DFT results

Ca4La2Bi3O2 in #139
functional: r²SCAN+rVV10
calculated bandgap energy: 0.0 eV

CaMnSb2 in #129
functional: DFT-HSE06
remark: not the ground state
calculated bandgap energy: 0.0 eV

SiO2 in #36
functional: DFT-r2SCAN
calculated bandgap energy: 6.5 eV
expt.: SiO2 (phase not stated): band gap = 9.0 eV (300 K)

Ti2Rh2SbAs in #6
functional: DFT-HSE06
calculated bandgap energy: 1.5 eV

MgSc2Hf in #123
functional: r²SCAN+SOC
calculated bandgap energy: 0.0 eV

Rb2TlAs in P21/m
functional: DFT-HSE06
calculated bandgap energy: 0.9 eV

Sc5CoCu4 in #123
functional: DFT-r2SCAN
calculated bandgap energy: 0.0 eV

LaScO3 in #187
functional: DFT-HSE06
calculated bandgap energy: 2.9 eV
expt.: LaScO3 (Pnma): band gap = 6.0 eV (onset of optical conductivity)

RuZn2Si, (10-10)-oriented slab, thickness ≈ 10 Å, indices referred to the ordered cell, Rh substituted for the outermost Ru
functional: BEEF-vdW
calculated bandgap energy: 0.0 eV

Ac4N2O3 in C2/m
functional: DFT-HSE06
calculated bandgap energy: 2.4 eV

Sr4Au2AsP in P2/m, on the lattice of Ba4Au2AsP
functional: HISS
calculated bandgap energy: 1.3 eV

CsNa2Hg2F7 in #139
functional: DFT-r2SCAN
calculated bandgap energy: 1.6 eV

C8H12S4 in #2, pressurized to 1.5 GPa
functional: HSE06+D3
calculated bandgap energy: 2.6 eV

YbPSe4 in #2
functional: r²SCAN+rVV10
calculated bandgap energy: 0.0 eV

Mn2V3O8 in #12
functional: DFT-HSE06
calculated bandgap energy: 2.5 eV

MnCuZn6 in #123, -2% equibiaxial strain in (001)
functional: r²SCAN+rVV10
calculated bandgap energy: 0.0 eV

HfTiAu2 in #99, pressurized to 7.5 GPa
functional: r²SCAN+SOC
calculated bandgap energy: 0.0 eV

lacunar spinel GaV4S8 in #216
functional: HSEsol
calculated bandgap energy: 0.8 eV
expt.: band gap = 0.2 eV (single crystal, 300 K, extrapolation of the optical conductivity edge)

Ni3Te4 in #166
functional: DFT-HSE06
calculated bandgap energy: 0.0 eV

SrPdGe in #187
functional: DFT-HSE06
calculated bandgap energy: 0.0 eV

Cs2PdH4 in #136
functional: DFT-HSE06
calculated bandgap energy: 4.2 eV

TaVRuAl (110) in #216, 8.7 Å thin film
functional: DFT (LDA)
calculated bandgap energy: 0.0 eV

La2Pd3AgSb4 in P-4m2
functional: DFT-r2SCAN
calculated bandgap energy: 0.0 eV

ZrW2O8 in C2/m
functional: DFT-HSE06
calculated bandgap energy: 4.9 eV
expt.: ZrW2O8 (P213): band gap = 4.0 eV

KTlIn2Br4 in #10
functional: DFT-HSE06
calculated bandgap energy: 2.3 eV

Fe(CF3SO3)2·6H2O in #2
functional: DFT-HSE06
calculated bandgap energy: 4.4 eV

RuCuNiAl3 in #156
functional: DFT (LDA)
calculated bandgap energy: 0.0 eV

MgCN2 in Cmcm
functional: DFT-HSE06
calculated bandgap energy: 4.8 eV

ZnVAsO6 in #163
functional: DFT-HSE06
calculated bandgap energy: 2.7 eV

B4N2PAs in Pmm2
functional: N12-SX
calculated bandgap energy: 0.8 eV

TiZnSn in P63/mmc, on the lattice of TiZnAl
functional: DFT-HSE06
calculated bandgap energy: 0.0 eV

LuCuAs2 (100) in #129, 5.7 Å thin film
functional: DFT-r2SCAN
calculated bandgap energy: 0.0 eV